Calculated properties

Q: What does r2SCAN give for Sc$_2$Mn$_3$Co in C2/m, monoclinic?
A: The density of states at the Fermi level is 0.75 per eV per atom.

Q: What does r2SCAN+rVV10 with HSE06 band edges give for a CaO(100)/RbTmO$_2$(10-11) junction, coincidence cell 2 (remark: 4f levels left out)?
A: The hole barrier from CaO into RbTmO$_2$ is 1.25 eV and the electron barrier from RbTmO$_2$ into CaO is 1.44 eV.

Q: What does r2SCAN give for a (10-11) slab of Cr$_2$GeC MAX phase?
A: The surface energy γ is 1.71 J m⁻².

Task: estimate the r2SCAN result for AcAlOsO6 in P312.
Answer: effective mass of conduction electrons within the a–b plane 3.6 mₑ and conduction-band effective mass along c 2.1 mₑ

Q: What does strained cells' levels (r2SCAN, without spin-orbit coupling) give for TlLaSe2 in Fd-3m (temperature: 600, bands: hse06, carriers: holes, doping: 19)?
A: The hole deformation potential Ξ$_h$ is 1.6 eV.

Q: What does r2SCAN give for ZrRu$_4$Sn$_3$ in I4/mmm, tetragonal?
A: The ħω_p is 2.40 eV, the r.m.s. Fermi speed is 3.81 ×10⁵ m/s, the λ × ρ$_0$ is 42.8 ×10⁻¹⁶ Ω m², the min. plasma freq. is 1.87 eV, the maximum plasma frequency is 2.62 eV and the resistivity–mean free path product along the best axis is 38.8 ×10⁻¹⁶ Ω m².

Q: What does AM05 give for hcp Co in P6$_3$/mmc, hexagonal?
A: The volume is 10.3 Å^3/atom.
In the lab, Co (P63/mmc) shows a volume of 11.07 Å³/atom (diffraction).

Q: What does r2SCAN+rVV10 give for the W$_2$B(101)/Cu$_2$CdGeTe$_4$(110) interface?
A: The shortest interatomic distance across the interface is 2.08 angstrom and the interface dipole potential step ΔV is -0.475 eV.